Simulation summary

Formula, Symmetry, System, measured, Functional, Remark, Result
InSe, "I4/mmm, No. 139", -, InSe (phase not stated): formation enthalpy = -28 kcal/mol (298 K), the RPA on formation and cohesion (on r²SCAN's orbitals), from fcc In, RPA formation energy -0.57 eV per atom
cubic Mg₃As₂, "Ia3̄, No. 206", Li interstitial (Liᵢ), -, r²SCAN with HSE06 band edges, -, E(+/0) - E_VBM 2.02 eV; E_CBM - E(+/0) 0.03 eV
BeGaAlSe₄, "I4̄, No. 82", +0.8% isotropic strain within the (001) plane, -, r²SCAN, -, volume 22.7 Å3/atom
Ba₂AcIrO₆, "C2/m, No. 12", -, -, r²SCAN, -, barium 5p occupation number per atom 5.8; Ba 5p-band center vs. VBM (occupied states) -12.59 eV; actinium 6d occupation number per atom 1.2; Ac 6d-band center vs. VBM (occupied states) -3.69 eV; actinium 5f occupation number per atom 0.6; Ac 5f-band center vs. VBM (occupied states) -3.08 eV
NiRh₂, "Immm, No. 71", using the IrRh₂ cell parameters, -, HSE06, -, net magnetization 1.18 Bohr magnetons per atom
KNb₂PS₁₀, "Pca2₁, No. 29", -, -, r²SCAN+rVV10, -, energy above the ground-state hull 0.0 meV/atom; E_coh per atom 4.34 eV per atom; crystal density 2.95 g/cm³
single-layer MoSSe (Se side down) supported on Cu(100), -, -, -, r²SCAN+rVV10 with HSE06 band edges, "this method failed a lab check: a barrier's change between two contacts, against spectra", Schottky barrier height for electrons 0.78 eV; Schottky barrier height for holes 1.168 eV
YbAlAsO, "Pmc2₁, No. 26", -, -, r²SCAN, -, calculated band gap E_g 0.16 eV
CsAsH₂, "Pmmn, No. 59", -, -, r²SCAN+rVV10, -, electric field gradient V_zz at Cs 1.73 ×10²¹ V/m²; η of the EFG at Cs 0.64; size of the Cs NMR quadrupolar coupling C_Q 0.143 MHz; highest pure quadrupole resonance frequency of cesium 0.029 MHz; electric field gradient V_zz at As -32.3 ×10²¹ V/m²; η of the EFG at As 0.63
KCd₂IO₆, "R3, No. 146", -, -, r²SCAN, -, energy above the ground-state hull 0.0 meV/atom; E_coh per atom 3.15 eV per atom; crystal density 5.63 g/cm³; formation enthalpy with spin-orbit coupling -1.013 eV per atom
ScMnCu₄Al₂, "P4/mmm, No. 123", -, -, r²SCAN, -, average Bader volume of Sc 10.2 Å^3; average Bader volume of Mn 11.8 Å^3; average Bader volume of Cu 16.9 Å^3; average Bader volume of Al 10.5 Å^3
(110) TiMo₂ surface, "I4/mmm, No. 139", film thickness 11.0 Å, -, PBEsol, -, average DOS within approximately ±0.2 eV of the Fermi level 0.944 states/eV per atom
Sc₃CrB₇, "Cmcm, No. 63", -, -, r²SCAN, -, ω_p 2.12 eV; root-mean-square Fermi velocity 3.09 ×10⁵ m/s; electrical resistivity times electron MFP 36.9 ×10⁻¹⁶ Ω m²; smallest intraband plasma frequency 1.05 eV; largest principal value of ω_p 3.36 eV; ρ_0λ along the best axis 15.7 ×10⁻¹⁶ Ω m²
Ta₄Mo₃, "C2/m, No. 12", -, -, optB86b-vdW, -, calculated band gap E_g 0.00 eV
InAl₅P₆, "C222, No. 21", -2.25% isotropic strain within the (001) plane, -, r²SCAN, -, volume 20.7 Å3/atom
Pm₃DyO₆, "R3̄, No. 148", -, -, r²SCAN, -, m_e* in the ab plane 0.50 mₑ; effective mass of electrons along the crystallographic c axis 0.43 mₑ
Cd₄Se₃S, "Pmn2₁, No. 31", -, -, r²SCAN+rVV10, -, cadmium 4d occupation number per atom 10; Cd 4d-band center vs. VBM (occupied states) -7.79 eV; selenium 4p occupation number per atom 5.2; Se 4p-band center vs. VBM (occupied states) -1.92 eV; sulfur 3p occupation number per atom 5.2; S 3p-band center vs. VBM (occupied states) -2.30 eV
CdAs₂O₆, "P3̄1m, No. 162", -, -, r²SCAN, -, high-frequency dielectric constant ε_∞ 3.77; ionic part of the relative permittivity 6.74; refractive index 1.94; birefringence Δn 0.140; reflectance in the transparent region below the gap 0.102; α_e 11.4 Å³ per formula unit
P4̄m2 AlInP₂(001) [zincblende (100)] with a Cmcm AgCuS(010) overlayer, -, -, -, r²SCAN+rVV10 with HSE06 band edges, -, VBM of the film relative to the substrate 0.0813 eV; CBM of the film relative to the substrate -0.977 eV
CrAl, "P4/nmm, No. 129", -, -, r²SCAN, -, volume 13.6 Å3/atom
LiCuCO₃, "P2₁/c, No. 14", "Cl incorporated on the O sublattice (Cl_O), crystallographic site 4e at (0.14, -0.0, 0.32), synthesis conditions most favoring the defect", -, r²SCAN with HSE06 band edges, -, defect formation energy at mid-gap 2.24 eV
amorphous La50Al40Hf10 oxynitride with 31% N, -, -, -, r²SCAN+rVV10, a learned potential made the glass, glass-limit thermal conductivity at 300 K from Cahill's formula 0.84 W/m·K; Cahill-Pohl minimum thermal conductivity at high temperature 0.92 W/m·K; longitudinal elastic wave speed 4.91 km s⁻¹; S-wave velocity 2.55 km s⁻¹
Y₅PtAg₄, "P4/mmm, No. 123", -, -, r²SCAN, -, elastic constant C11 119 GPa; elastic constant C12 60.1 GPa; elastic constant C13 61.4 GPa; elastic constant C33 112 GPa; elastic constant C44 33.4 GPa; elastic constant C66 33.3 GPa
Li₇SbO₆, "R3, No. 146", absolute temperature 300 K, -, r²SCAN, -, third-order force as a percentage of the second-order force for classical thermal displacements 17; percent 4-phonon contribution to τ⁻¹ of heat-carrying phonons 6; wave-like tunneling share of κ_L in percent 15
SrBi₂S₆, "P3̄1m, No. 162", -, -, r²SCAN, -, crystal density 4.571 g/cm³; nearest-neighbor distance averaged over all atoms 2.668 Å; a 6.677 Å; length of lattice vector c 6.567 Å; average distance from the S site to its 2 nearest neighbors 2.622 Å
TaNbN, "P4/nmm, No. 129", -, -, PET-OMat-S (machine-learned potential), -, enthalpy of formation -0.72 eV per atom
Sc2Si4O11, P-1, -1.6% uniaxial strain along [100], -, G0W0+BSE, -, binding energy E_b of the lowest-energy direct exciton 1.695 eV; optical gap (lowest bright exciton) 6.293 eV; index of refraction n at a wavelength of 589 nm accounting for electron-hole attraction 1.622
MnP₄O₁₁, "P2₁/c, No. 14", -, -, r²SCAN+U, -, Néel temperature 0.52 K; mean-field critical temperature 1.8 K; paramagnetic Curie temperature θ_p -1.8 K; magnon bandwidth 0.19 meV; maximum magnon velocity v_max 0.17 km s⁻¹
stishovite (SiO₂), "P4₂/mnm, No. 136", -, -, PBE0, -, net magnetization 0.00 Bohr magnetons per atom
SiSe2, Ibam, at 6 GPa, "SiSe2 (Ibam): a = 5.76, b = 6.03, c = 9.76 Å (diffraction, on the paper's own axes); SiSe2 (Ibam) at ambient pressure: density = 3.65 g/cm³", HSE06+D3, -, a 5.548 Å; b lattice parameter 8.572 Å; length of lattice vector c 5.665 Å; crystal density 4.586 g/cm³; nearest-neighbor distance averaged over all atoms 2.252 Å; smallest first-neighbour distance of silicon 2.252 Å
In₁₆O₁₉F₅, "P1, No. 1", -, -, r²SCAN+rVV10, -, enthalpy of formation -1.86 eV per atom
Ga₂B₄N₃As₃, "Amm2, No. 38", -, -, rVV10, -, enthalpy of formation 0.12 eV per atom